Calculated properties

InPt2Sr2 in C2/c by DFT (r2SCAN) → formation energy -0.9 eV per atom
C54-titanium disilicide, 6 GPa by DFT (r2SCAN) → calculated band gap 0.0 eV; vs observed: TiSi2 (Fddd) at ambient pressure: band gap = 0 eV (a metal, no gap)
ScYAl2N4 in R3m by DFT (PBEsol) (remark: doubtful: the gap is so narrow that the bands may be inverted) → electron effective mass 0.30 electron masses
MgLa5 in Cmmm by DFT (r2SCAN) → formation energy 0.0 eV per atom
Co3Ni3S8 in R-3m by PBEsol+DMFT at 600 K with a fixed double counting, paramagnetic → paramagnet's gap by DMFT 0.0 eV, mass enhancement by DMFT 1.4, electronic heat capacity coefficient γ by DMFT, per formula unit 23.9 mJ/(mol K²), largest instantaneous local moment along one axis by DMFT 1.62 μB, paramagnet's largest lasting local moment along one axis by DMFT 0.4 μB
PdSrBa in P2_13 by a learned potential, which relaxed it where DFT didn't → volume, as a learned potential alone relaxes it 37.86 Å³ per atom, formation energy, as a learned potential alone relaxes it -0.394 eV per atom, energy above rivals, as a learned potential alone relaxes it 46 meV per atom
rock-salt LaSb in Fm-3m by DFT (PBEsol) → volume 34 Å³ per atom; vs observed: volume = 34.17 Å³/atom (diffraction)
antifluorite magnesium germanide in Fm-3m, P-on-Ge substitution, 1 in every 8 substituted by DFT (PBEsol) → substitution energy -0.4 eV
InAuPdGe in P3m1 by SevenNet-0 (machine-learned potential) (remark: doubtful: it relaxed to a cell whose proportions differ from the given one's by over 8%) → lowest optical phonon at the zone centre (negative if imaginary) 57.85 cm⁻¹
Ti2IrGa in Fm-3m by DFT (PBE) → formation energy -0.5 eV per atom
ZrMoC2 in P-6m2 by DFT (r2SCAN) → formation energy -0.5 eV per atom
Sb4C3 in R-3m by PET-OMAD-S (machine-learned potential) → volume 18 Å³ per atom
Ge2SiO6 in C2 by DFT (r2SCAN) → magnetic moment 0.0 μB per atom
Ba6N2Te3 in R-3c by r2SCAN+rVV10 → formation energy -1.5 eV per atom
InPt2Ca2 in Immm, element: H by DFT (r2SCAN) → mean binding energy of the H that fills it 0.39 eV
HfCs2Te3 in C2/m by r2SCAN+rVV10 → calculated band gap 1.3 eV
AlMg2LiO4 in Fmmm by hybrid DFT (HSE06) → calculated least direct gap 7.22 eV
BiCsS2 in R-3m by hybrid DFT (HSE06) → calculated band gap 2.0 eV; vs observed: BiCsS2 (β, CsSbS2 type, P21/c): band gap = 1.43 eV
BaTl2XeSe2(0001) surface in R-3m by band alignment in G0W0 (on r2SCAN's bands) → surface ionisation energy by G0W0 5.30 eV, surface electron affinity by G0W0 2.13 eV
AlB2-type hafnium diboride in P6/mmm, 10 GPa by DFT (PBEsol) → density of states within about 0.2 eV of the Fermi level 0.096 states/eV per atom, Drude plasma energy (mean over directions) 4.828 eV, Drude plasma energy (in the basal plane) 4.920 eV, Drude plasma energy (along c) 4.637 eV, resistivity times mean free path, ρλ (mean over directions) 21.26 10⁻¹⁶ Ω m², resistivity times mean free path, ρλ (in the basal plane) 20.44 10⁻¹⁶ Ω m²
MnCoCaO5 in P-1 by r2SCAN+U → density 4.27 g/cm³, energy above competing phases 22 meV/atom
AlIr4Fe3 in P-3m1 by DFT (r2SCAN) → volume 13 Å³ per atom
Ti2Mg2K3F13 in Immm by r2SCAN+U → density 2.94 g/cm³, energy above competing phases 28 meV/atom
scandium monogermanide in Cmcm by DFT-LDA → density of states within about 0.2 eV of the Fermi level 0.512 states/eV per atom, mean Fermi velocity 4.311 10⁵ m/s